Q: What does r²SCAN give for Ba5In [P4/mmm, no. 123]?
A: The density of states at the Fermi energy is 0.46 per eV per atom.

Q: What does r²SCAN give for TaNi2Ir [P4/mmm]?
A: The DOS at EF with SOC is 0.22 per eV per atom and the SOC-corrected cohesive energy is 6.23 eV/atom.

Q: What does GGA-PBEsol give for NaLiAu2F8 [C2/m, no. 12] (+2.4% (001) biaxial strain) (remark: without LO-TO splitting)?
A: The highest-frequency Γ mode without LO–TO splitting is 591 1/cm.

Task: estimate the r²SCAN result for Na2Dy2B2TeO10 [P21/c, no. 14] (300 K).
Answer: size of cubic forces relative to harmonic forces in per cent for classical thermal motion 14, four-phonon scattering as a percentage of all scattering of heat-carrying phonons 10 and 100 × κC/(κP + κC) 11

Task: estimate the r²SCAN result for La2WO6 [C2/c, no. 15].
Answer: bulk modulus B 107 GPa

Task: estimate the r²SCAN result for K5(CN2)3 [Im-3m, no. 229].
Answer: C 2p projected DOS at the Fermi level (states/eV per C atom) 0.002 and N 2p projected DOS at the Fermi level (states/eV per N atom) 1.86

Q: What does r²SCAN give for Sr2Pd4PtGe3 [P-4m2]?
A: The bare conduction-electron plasma energy Ep is 4.73 eV, the lowest principal unscreened plasma frequency is 3.30 eV, the lowest plasmon energy ħω_pl is 12.89 eV, the localized surface plasmon resonance quality factor −ε1/ε2 at 633 nm is 0.46, the solar absorptivity of the opaque material is 36 % and the VLT (10 nm film) is 35 %.

Q: What does HSE06 give for the (100) surface plane of spinel MnFe2O4 [Fd-3m, no. 227] (terminated by a half layer of Mn, with 2 O beneath, from the bulk band edges)?
A: The E_vac − E_CBM is 3.81 eV.

Task: estimate the r²SCAN result for ScTi3Fe4Sb4 [P-43m, no. 215].
Answer: formation energy from the elements -0.37 eV/atom

Task: estimate the LDA result for the (100) surface of Ti5InBi2 [I4/mcm] (10.6 Å film).
Answer: work function Φ 4.28 eV

Q: What does r²SCAN shifted to the HSE06 gap give for Ag3(AsO4)2 [P21/c, no. 14]?
A: The calculated optical absorption onset relative to Eg is 0.03 eV, the energy at which direct absorption first reaches 10 per micrometre is 1.92 eV, the direct contribution to the absorption coefficient at 589 nm is 36 per μm and the theoretical maximum power conversion efficiency of a 0.5 μm thick solar cell from direct absorption is 26.2 %.

Q: What does r²SCAN give for Cu2Au7Al2 [Immm, no. 71]?
A: The ħω_p is 6.45 eV, the √⟨v_F²⟩ is 9.98 ×10⁵ m/s, the ρλ is 12.4 ×10⁻¹⁶ Ω m², the minimum plasma frequency is 6.00 eV, the maximum Drude plasma frequency is 6.87 eV and the figure of merit ρλ along the optimal transport axis is 11.0 ×10⁻¹⁶ Ω m².

Task: estimate the r²SCAN result for the (110) surface plane of Cu2ScO4 [C2/c, no. 15] (terminated by a half layer of Cu, with ScO beneath).
Answer: perpendicular relaxation of the outermost copper atoms away from the slab's central plane -0.14 Å

Q: What does r²SCAN give for TaFePd6 [P4/mmm, no. 123]?
A: The density of states at the Fermi energy is 0.35 per eV per atom.

Task: estimate the r²SCAN result for anti-ThCr2Si2-type Ce2BiO2.
Answer: ħω_p 3.30 eV, √⟨v_F²⟩ 2.98 ×10⁵ m/s, ρλ 21.9 ×10⁻¹⁶ Ω m², minimum plasma frequency 0.92 eV, maximum Drude plasma frequency 3.98 eV and figure of merit ρλ along the optimal transport axis 16.2 ×10⁻¹⁶ Ω m²

Q: What does r²SCAN give for NaIn2GaBr4 [P2/m, no. 10]?
A: The atomic volume is 32.4 Å3/atom.

Task: estimate the r²SCAN result for Ca(AsF3)(AsF6)2 [P212121, no. 19].
Answer: As–F nearest-neighbor distance 1.70 Å and Ca–F nearest-neighbor distance 2.30 Å

Task: estimate the HSE06 with r²SCAN's spin-orbit shift result for a vertical MoTe2/PtS2 heterostructure of monolayers.
Answer: calculated Eg(PtS2) 2.62 eV and calculated Eg(MoTe2) 1.37 eV

Q: What does r²SCAN+D3 give for NaCrSi2O6 [C2/c, no. 15]?
A: The Cr spin magnetic moment ms is 2.40 μB.
As measured, NaCrSi2O6 (C2/c) has an ordered moment of 2.3 μB (for Cr).

Q: What does r²SCAN give for recoil-free γ-ray resonance absorption by europium-151 in Eu2AmTaO6 [P21/c, no. 14]?
A: The Eu isomer shift relative to EuF3 is -10.0 mm/s, the Eu quadrupole coupling constant is -15.46 mm/s, the electric field gradient Vzz at Eu is -12.3 ×10²¹ V/m² and the asymmetry parameter of the electric field gradient at Eu is 0.91.

Q: What does PBEsol+U+D3(BJ) give for double perovskite Cs2NaScCl6 [Fm-3m] (remark: doubtful)?
A: The electron band mass is 2.16 m0.

Q: What does HSE06+D3 give for Cu2ZnSnTeSe3 [Cm]?
A: The formation energy from the elements is -0.42 eV/atom.

Q: What does r²SCAN give for Hf5TaSi4 [P4/m]?
A: The Bader partial charge averaged over Hf sites is 1.24 e, the Bader partial charge averaged over Ta sites is 0.28 e and the Bader partial charge averaged over Si sites is -1.62 e.

Task: estimate the r²SCAN result for Y2RhSn [P21/m, no. 11].
Answer: avg. Bader vol. (Y) 17.2 Å^3, avg. Bader vol. (Rh) 29.9 Å^3 and avg. Bader vol. (Sn) 35.4 Å^3